Reported measurements

| composition | cell volume V [Å³], experimental |
|---|---|
| Tl2WCl6 (Fm-3m, 36 atoms per cell, diffraction) | 961.5 |
| Ta (tetragonal beta-uranium type, P42/mnm, 30 atoms per cell, X-ray diffraction) | 552.1 |
| Co2Ge3Te3 (R-3, hexagonal axes, Z = 12, 295 K, synchrotron powder XRD) | 1990 |
| NbFeF6 (R-3, hexagonal axes, 24 atoms per cell, diffraction) | 358 |
| Li3SrMnN3 (R-3, hexagonal axes, 48 atoms per cell, single crystal, 295 K, single-crystal X-ray diffraction) | 567.4 |
| VCu3S4 (P-43m, Z = 1, diffraction) | 155.6 |
| Se (gray, P3121, 3 atoms per cell, 298 K) | 81.49 |
| PbWO4 (I41/a, Z = 4, diffraction) | 366.6 |
| BaS (Fm-3m, Z = 4, powder, XRD) | 260.4 |
| VO (cubic, Fm-3m, 8 atoms per cell) | 67.02 |
| NiAl2O4 (partly inverse spinel, Fd-3m, Z = 8, inversion parameter 0.375) | 520.9 |
| TmRu4B4 (LuRu4B4 type, I41/acd, 72 atoms per cell) | 825.9 |
| Li3Sb (β, cubic, Fm-3m, Z = 4, high-temperature phase) | 282.2 |
| MnB2H8 (I41/acd, 88 atoms per cell, 295 K, diffraction) | 748.9 |
| Yb3Ge5 (hP8-Th3Pd5 type, P-62m, 8 atoms per cell, powder X-ray diffraction) | 169.3 |
| TiPbO3 (P4mm, Z = 1, diffraction) | 63.15 |
| CCl3 (Pnma, Z = 8, 85 K, diffraction) | 709.7 |
| RbBe2BO3F2 (R32, hexagonal axes, 27 atoms per cell, 293 K, diffraction) | 338.2 |
| InBP2H5NO9 (P-1, Z = 2, 293 K, diffraction) | 371.3 |
| Re3S7Cl7 (P31c, 68 atoms per cell, diffraction) | 1577 |
| ErTiGe (P4/nmm, Z = 2, diffraction) | 121.3 |
| Sr3Sn2O7 (n=2 Ruddlesden-Popper, polar orthorhombic A21am, Cmc21, 48 atoms per cell, single crystal, A21am setting, diffraction) | 675.9 |
| ZnGaInS4 (defect chalcopyrite, I-4, 14 atoms per cell) | 294.9 |
| ThP (Fm-3m, Z = 4, diffraction) | 197.5 |
| Hf2Ga3 (Fdd2, 40 atoms per cell, diffraction) | 701.2 |
| Rb2CrO4 (Pnma, Z = 4, 293 K, diffraction) | 516.5 |
| Nd2ClCN3 (Cmmm, Z = 4, indexed powder X-ray pattern) | 476.2 |
| Ca2MnO4 (I41/acd, Z = 8, X-ray powder diffraction) | 648.9 |
| PbC7I3 (Pnma, Z = 4, 300 K, diffraction) | 1326 |
| P2H15C4N2O6 (P-1, Z = 2, 298 K, diffraction) | 463.1 |
| PuNi3 (PuNi3 type, R-3m, hexagonal axes, 36 atoms per cell) | 527.2 |
| Dy2Si2O7 (P-1, 44 atoms per cell, 293 K, diffraction) | 529.4 |